Calculated properties

Compound, Space group, System, Functional, Remark, Theoretical min. direct gap [eV], measured
ZnCdTe2, P-4m2, -, PBEsol+D3(BJ), -, 0.994, -
B1 sodium bromide, -, "under uniaxial strain of +2% in the [001] direction, other dimensions fixed", GW (G₀W₀@LDA), -, 6.478, unstrained NaBr (Fm-3m): band gap 7.1 eV
K2Te, Fm-3m, -, PBEsol, -, 2.239, -
Sr3HfSn2O9, P4/mmm, -, HSE06, -, 3.689, -
Cd1 F2 H2 Zn1, Cmmm, pressure: 15 GPa, optB88-vdW, -, 1.227, -
antifluorite magnesium silicide, -, "under uniaxial strain of +3% in the [111] direction, other dimensions fixed", PBEsol, doubtful: the gap is so narrow that the bands may be crossed or inverted, 1.569, "unstrained Mg2Si (Fm-3m): smallest direct gap 2.17 eV (roughly, at 77 K, by reflectivity)"
CsCuI3, C2221, -, PBE+D4, -, 0.378, -
indium scandium nitride (In₂ScN₃), P-3m1, keeping the In₂AlN₃ lattice, r2SCAN, -, 2.132, -
rock-salt cesium fluoride, Fm-3m, under biaxial strain of -3% in the (001) plane, HSE06@PBE, -, 7.550, -
Cd1 Se1 Te1 Zn1, R3m, -, GW (G₀W₀@PBE), -, 1.522, -
1T-hafnium disulfide, P-3m1, under +2.25% shear between [1-100] and [0001], HSE06@PBE, -, 2.780, -
indium gallium aluminum nitride (In₂GaAlN₄), Pm, -, PBEsol, -, 0.557, -
Ge1 Pb1 Se1 Te1, R3m, -, HSE06@PBE, -, 0.741, -
zinc-blende ZnS, F-43m, at 4.5 GPa, AM05, -, 2.631, "ZnS (cubic, F-43m) at ambient pressure: band gap 3.8 eV (single crystal)"
gallium aluminum nitride (GaAlN₂), P3m1, "+2.4% equibiaxial strain in (0001), other strain components zero", HSE06@PBE, -, 3.778, -
rock-salt calcium selenide, Fm-3m, -, WC+SOC, -, 2.721, "smallest direct gap 4.9 eV (NaCl type, single crystal, 2 K, direct gap at X point)"